First-principles data

Within rev-vdW-DF2, AgNbS3 (P21/m) is found to have a volume of 19.9 A^3/atom.

Within r²SCAN, La6CoRuIn2 (Fm-3m) is found to have a volume of 31.1 A^3/atom.

Ta2Ni3Al (P63/mmc) was studied in r²SCAN, where its logarithmic volume derivative of the magnetic moment equals 2.70 and its bulk modulus −V(∂P/∂V) equals 213 GPa.

Within r²SCAN, Ca8In (I4/mmm) is found to have an interband contribution to ε_2 at 3 eV of 3.2 and an interband contribution to ε_2 at 5 eV of 2.2.

KIrZnH6 (P312) was studied in r²SCAN, where its electron effective mass m* equals 0.85 m₀.

K2NaBi (P63/mmc) (-1% biaxial strain in the (0001) plane) was studied in GGA-PBEsol, where its ΔE vs. the undeformed cell equals 0.864 meV per atom and its mean biaxial stress (tension positive) equals -0.363 GPa.

Within r²SCAN, Ba2Au3InAl4 (P-4m2) is found to have a bulk modulus B of 69 GPa.

Within r²SCAN, MnCoRhGe (F-43m) is found to have a real part of the dielectric function at 633 nm of 13 and an optical dielectric constant (imaginary part, 633 nm) of 12.

Within r2SCAN shifted to the HSE06 gap, Cu2ZnSiTe3S (Cm) is found to have a 589 nm refractive index along an indicatrix axis inclined at 6° to a of 3.06, a refractive index n along [010] at λ = 589 nm of 3.47 and a refractive index at 589 nm approximately along c* of 3.62.

Within HSE06+D3, La4HF3Cl8 (Imm2) (at 1 GPa) is found to have a maximum first-shell bond length around hydrogen of 2.377 Å and a volumetric change of -4.760 %.

Within r²SCAN, AgZn6Ga8 (R-3) is found to have a density of states at the Fermi level of 0.33 per eV per atom.

Within r²SCAN, Na2BiNpO6 (P21/c) is found to have a volume of 14.1 A^3/atom.

cubic CaF2 (110) grown on perovskite GdGaO3 (100), fit 2 was studied in r2SCAN+rVV10, where its work of interfacial separation equals 1.30 J/m^2, its smallest cross-interface atomic separation equals 2.21 Å and its interface dipole potential equals -0.706 eV.

Within r²SCAN, MnInTiSe3 (P21/m) is found to have an average Bader charge of Mn of 0.99 e, an average Bader charge of In of 0.68 e, an average Bader charge of Ti of 1.59 e and an average Bader charge of Se of -1.08 e.

YTiC (P4/nmm) (on the lattice of YTiO) was studied in PBEsol+DMFT, where its largest persistent d-electron local moment in the paramagnet equals 0.196 Bohr magnetons, its maximum instantaneous local moment of a d shell equals 1.562 Bohr magnetons and its m*/m_band equals 1.190.

Within r2SCAN shifted to the HSE06 gap + SOC, NaAlUO5 (C2/c) is found to have a refractive index n along [010] at λ = 589 nm of 1.90, a 589 nm refractive index along an indicatrix axis inclined at 9° to a of 1.91 and a refractive index at 589 nm approximately along c* of 1.97.

Within r²SCAN, Sb3O4Cl (P2/c) is found to have a stiffness coefficient c46 of 1.3 GPa.

Within r²SCAN, CuSn2S4 (Fd-3m) is found to have a volume-specific absorption cross-section σ_abs/V of a small sphere in H₂O (400–700 nm) of 8.8 μm²/μm³ and a volume-specific absorption cross-section σ_abs/V of a small sphere in H₂O (700–1350 nm) of 6.5 μm²/μm³.

Ti4MnPt5 (Pmmm) was studied in r²SCAN, where its Fermi-level DOS including spin-orbit effects equals 0.61 per eV per atom and its E_coh with spin-orbit coupling equals 5.68 eV/atom.

A P-on-vanadium substitution in m-LaVO4 (25% P) was studied in HSE, where its theoretical largest E_g near the Fermi energy equals 5.196 eV and its theoretical HOMO-LUMO gap equals 5.196 eV. In the lab, undoped LaVO4 (monoclinic monazite, P21/c) shows a band gap of 3.5 eV (powder).

Y3In11 (Immm) was studied in r²SCAN, where its yttrium 4d density of states at the Fermi energy per eV per yttrium atom equals 0.70, its indium 5s density of states at the Fermi energy per eV per indium atom equals 0.11 and its indium 5p density of states at the Fermi energy per eV per indium atom equals 0.23.

MgNiCo3O8 (R-3m) was studied in r2SCAN+U, where its average Bader volume per Mg atom equals 4.8 Å3, its average Bader volume per Ni atom equals 8.5 Å3, its average Bader volume per Co atom equals 6.8 Å3 and its average Bader volume per O atom equals 12.9 Å3.

Within r2SCAN+rVV10, C14H20N2O2 (P21/c) is found to have a carbon 2p occupation number per atom of 2.7, an occupied C 2p band center relative to the valence band maximum of -5.90 eV, a hydrogen 1s occupation number per atom of 0.7, an occupied H 1s band center relative to the valence band maximum of -6.06 eV, an oxygen 2p occupation number per atom of 4.2 and an occupied O 2p band center relative to the valence band maximum of -4.55 eV.

WMo2Te4Se2 (P-6m2) was studied in r2SCAN+rVV10, where its electron DOS effective mass equals 1.1 m₀, its N_C (300 K) equals 3e+19 cm^-3, its energy of the next conduction band above the lowest one equals 0.68 eV, its hole mass equals 1.3 m₀, its hole DOS mass m_dh equals 2.6 m₀ and its N_v at 300 K equals 1.1e+20 cm^-3.

Cd3Ga2Te6 (C2) was studied in HSE, where its theoretical VBM–CBM gap equals 1.54 eV.

Ba2Pd6SiB (R-3m) was studied in r²SCAN, where its bare conduction-electron plasma energy E_p equals 2.73 eV, its unscreened plasma energy (minimum over polarisation directions) equals 2.18 eV, its position of the lowest plasmon resonance equals 11.36 eV, its solar absorptance of an opaque sample equals 47 %, its fraction of daylight transmitted by a 10-nm-thick film equals 30 % and its width of the hyperbolic region equals 0.00 eV.

Within r²SCAN, BaAu2P4 (Fddd) is found to have a theoretical VBM–CBM gap of 0.46 eV.

beta-BaCu2S2 (+1.5% uniaxial strain along [110], other dimensions held) was studied in GGA-PBEsol, where its theoretical VBM–CBM gap equals 0.35 eV. Experiment gives unstrained BaCu2S2 (phase not stated) a band gap of 2.3 eV.

Within r²SCAN, PdSnF6 (R-3) is found to have a single-axis rms displacement u_rms (Pd, 0 K) of 0.038 Å, a single-axis rms displacement u_rms (Sn, 0 K) of 0.035 Å and a single-axis rms displacement u_rms (F, 0 K) of 0.066 Å.

Within HSE, LuRuIrGa2 (I-4m2) is found to have a theoretical VBM–CBM gap of 0.00 eV.

HgCdSe2 (R3m) was studied in Stillinger-Weber (force field), where its volume equals 27.9 A^3/atom.

BiMo2S2 (P21/m) was studied in HSE, where its theoretical VBM–CBM gap equals 0.00 eV.